## ZnSb2F8 in C2/m
a hybrid's calculation of manganese's light (HSE06 ΔSCF on r2SCAN+U's structure, scaled to measurement) results
energy of Mn²⁺'s emission: 2.165 eV

## Mg4O3(OH)2 in P-3m1
a hybrid's calculation of manganese's light (HSE06 ΔSCF on r2SCAN+U's structure, scaled to measurement) results
energy of Mn²⁺'s emission: 1.697 eV

## rock-salt MgS in Fm-3m
a hybrid's calculation of manganese's light (HSE06 ΔSCF on r2SCAN+U's structure, scaled to measurement) results
energy of Mn²⁺'s emission: 1.878 eV

## Ba2ZnWO6 in P-3m1
a hybrid's calculation of manganese's light (HSE06 ΔSCF on r2SCAN+U's structure, scaled to measurement) results
energy of Mn²⁺'s emission: 1.51 eV